HSE06 gives CaGeF<sub>6</sub> (Fm-3m, No. 225) a calculated band gap of 8.87 eV.

When FeGe (hexagonal kagome (CoSn type), P6/mmm) is measured, the band gap is 0 eV (metallic, no gap). HSE06 predicts that monoclinic iron germanide has a calculated band gap of 0.00 eV.

Measurements on SrBi2Ta2O9 (Cmc21) find a band gap of 3.94 eV (photoconductivity). GW (G0W0@r2SCAN) predicts that Aurivillius-phase strontium bismuth tantalate (Cmc2<sub>1</sub>, No. 36) has a calculated band gap of 4.18 eV.

When AlAs (F-43m) is measured, the band gap is 2.16 eV (298 K). HSE06 gives B8 aluminum arsenide a calculated band gap of 0.00 eV.

HSE06 predicts that ThRaP<sub>2</sub> (R-3m, No. 166) has a calculated band gap of 0.84 eV.

r²SCAN predicts that Sn<sub>2</sub>Au<sub>2</sub>MgSr (P-3m1, No. 164) has a calculated band gap of 0.00 eV.

In experiments on Mg2Ge (antifluorite, Fm-3m), the band gap is 0.54 eV (298 K). TASK gives magnesium germanide (P4/nmm, No. 129) a calculated band gap of 0.00 eV.

HSE06 predicts that Cs2PbCu2Br6 (C2/m) has a calculated band gap of 2.72 eV.

SCAN predicts that BaAl2TiO6 (R32) has a calculated band gap of 1.99 eV.

MS-PBEl predicts that gallium vanadate (I4<sub>1</sub>/amd, No. 141) has a calculated band gap of 3.42 eV.

In the lab, bulk BaAl2S4 (cubic, Pa-3) shows a band gap of 4.1 eV. LDA predicts that a (100)-oriented barium thioaluminate surface (I422, No. 97) (7.7 Å film) has a calculated band gap of 3.21 eV.

r²SCAN predicts that MgPdAuSn (F-43m) has a calculated band gap of 0.00 eV.

Measurements on unstrained Sr2SnO4 (Cmce) find an optical gap of 4.6 eV (roughly, at an unstated temperature, by optical absorption). HSE06 gives Sr2SnO4 (P21/c) (-0.8% uniaxial strain along [010]) a calculated band gap of 4.10 eV.

HSE06 predicts that BeCaPH (P3m1, No. 156) has a calculated band gap of 1.81 eV.

r²SCAN gives FeTaB<sub>3</sub> (Cmcm, No. 63) a calculated band gap of 0.00 eV.

Experiment gives YbTe (Fm-3m) a band gap of 1.7 eV (lower end of a quoted experimental range). HSE06 predicts that NaCl-type ytterbium telluride has a calculated band gap of 1.08 eV.

HSE06 predicts that SnK<sub>2</sub>SeS (P2<sub>1</sub>/m, No. 11) has a calculated band gap of 1.87 eV.

LDA gives Au<sub>5</sub>Mn (Pmmn, No. 59) (spins ferromagnetic) a calculated band gap of 0.00 eV.

In the lab, Sr2Sb2O7 (Imma) shows a band gap of 4.0 eV (weberite). GW (G0W0@r2SCAN) gives strontium pyroantimonate weberite a calculated band gap of 4.05 eV.

Experimentally, AlF3 (R-3c) has a band gap of 11.0 eV (approximate value). DD-RSH-CAM predicts that α-AlF3 (R-3c) has a calculated band gap of 15.49 eV.

HSE06 predicts that Ca2Pd12Si7 (P-3) has a calculated band gap of 0.00 eV.

HSE06 gives Ba5WN5 (C2/m) a calculated band gap of 0.54 eV.

HSE06 predicts that Cs2Pt3Te4 (Fmmm) has a calculated band gap of 1.69 eV.

BLYP predicts that Al<sub>3</sub>In<sub>2</sub>N<sub>3</sub>P<sub>2</sub> (R3m, No. 160) (on the lattice of Ga2Al3N3P2) has a calculated band gap of 0.00 eV.

HSE06 gives Al<sub>6</sub>RbCsGe<sub>2</sub>Sb<sub>4</sub> (Pmn2<sub>1</sub>, No. 31) a calculated band gap of 1.25 eV.

Experiment gives unstrained NpSn3 (Pm-3m) a band gap of 0 eV (a metal, no gap). HISS gives NpSn3 (Pm-3m) (+4.5% biaxial strain in the (001) plane) a calculated band gap of 0.00 eV.

HSE03 predicts that Ag<sub>2</sub>Pt<sub>9</sub>Cr (P4/mmm, No. 123) (spins ferromagnetic) has a calculated band gap of 0.00 eV.

r²SCAN predicts that Th<sub>4</sub>CmO<sub>10</sub> (I4/mmm, No. 139) has a calculated band gap of 0.36 eV.

r²SCAN gives Bi<sub>2</sub>HfMg (P-3m1, No. 164) a calculated band gap of 0.00 eV.

In the lab, unstrained PbLi2GeS4 (I-42m) shows a band gap of 2.41 eV. HSE06 predicts that PbLi<sub>2</sub>GeS<sub>4</sub> (I-42m, No. 121) (-2.4% uniaxial strain along [001]) has a calculated band gap of 3.11 eV.

HSE06 predicts that SnHgTlKTe<sub>4</sub> (I222, No. 23) has a calculated band gap of 1.48 eV.

HSE06 predicts that BiZrO4 (P-1) has a calculated band gap of 2.26 eV.